YScAlN3 [P3m1], -2% biaxial strain in the (0001) plane by PBEsol → B_0 229 GPa
ScGaN2 [P4/mmm] by SevenNet-0 (machine-learned potential) → lowest zone-centre optic mode frequency (negative when imaginary) 131.9 cm⁻¹
α-elemental boron [R-3m], biaxial ε_∥ = -2.4%, (10-10) plane by LDA → harmonic mean of the directional hole effective masses 0.282 m_0; vs observed: unstrained B (β-rhombohedral, R-3m): hole mass = 1.8 m_e
InSnBr3 [R3c] by r²SCAN+rVV10 → mass density 4.65 g/cc, energy above the convex hull of competing phases 48 meV/atom, crystal binding energy relative to isolated atoms 2.87 eV atom⁻¹
CH3|Si2|Cl at +1.5% strain with 23×10¹² electrons per cm² by VASP (PBE, rigid bands) → voltage on the gate 3.58 V, capacitance-equivalent thickness t_CET 1.63 nm
URh2Si2 [I4/mmm] by r²SCAN → enthalpy of formation -0.98 eV atom⁻¹
Ba2ZnTeO6 [Fm-3m] by r²SCAN, averaged at 300 K → mean hole effective mass m_h* 2.21 m_0
Ti6PtGe [Pm-3] by PBEsol → mass density 7.46 g/cc, D(E_F) 1.13 per eV per atom
Hg2GeTe4 [I-4] by r²SCAN+rVV10 → average volume per atom 32.6 A^3/atom
BN [P-6m2], sheet, 3 layers by r²SCAN → surface electron affinity 1.03 eV; vs observed: BN (cubic, F-43m): surface electron affinity = -0.3 eV
stishovite (silicon dioxide), P = 4 GPa by r²SCAN → electron band mass 0.45 m_0; vs observed: SiO2 (amorphous): electron mass = 0.5 m_e (film, tunnelling effective mass, thermally grown thin oxide, Fowler-Nordheim tunnelling)
KNaTe [Pnma] by r²SCAN+rVV10 → average volume per atom 33.2 A^3/atom; vs observed: volume = 33.78 Å³/atom (diffraction)
Gd2MnFeC4 [Amm2] by r²SCAN → mass density 7.65 g/cc, energy above the convex hull of competing phases 6 meV/atom, crystal binding energy relative to isolated atoms 6.08 eV atom⁻¹, D(E_F) 0.35 per eV per atom
ZrVC2 [P4/mmm] by PET-OMAD-S (machine-learned potential) → lowest zone-centre optic mode frequency (negative when imaginary) 228.9 cm⁻¹
Ta3Mo2Ni2C3 [I4/mmm] by r²SCAN → average volume per atom 12.1 A^3/atom
cubic caesium cadmium chloride [Pm-3m], P = 1.5 GPa by r²SCAN → calculated minimum direct band gap 3.136 eV; vs observed: CsCdCl3 (P63/mmc) at ambient pressure: optical gap = 4.75 eV (optical absorption)
VPtS4 [P2/m] by LDA (VWN) → net magnetization 0.18 μB/atom
Sb4O5Br2 [P21/c] by r²SCAN+rVV10 → net magnetization 0.00 μB/atom
Bi2OSe2, free-standing 2D crystal, lattice fixed to that of Bi2OS2 by PBE+D3(BJ) → electron affinity 3.99 eV
W2Se3S [Cm], sheet, 2 layers by PBE+D3(BJ) → cleaving energy 0.60 J/m^2
BaAlBO4 [R3] by PBEsol → mass density 4.27 g/cc
NaAsF6 [C2] by r²SCAN → calculated E_g^dir 6.50 eV
t-zirconium oxide, (100) surface plane, t_film = 10.8 Å by PBE → calculated minimum direct band gap 3.482 eV; vs observed: ZrO2 (tetragonal, P42/nmc): smallest direct gap = 5.87 eV (film, nanostructure, 5 nm layers in Al2O3 nanolaminate, Al2O3 absorption subtracted, optical transmission and reflection)
face-centered cubic iridium by r²SCAN → room-temperature resistivity 4.7 micro-ohm cm; vs observed: resistivity = 5.3 μΩ cm (fcc, 273 K)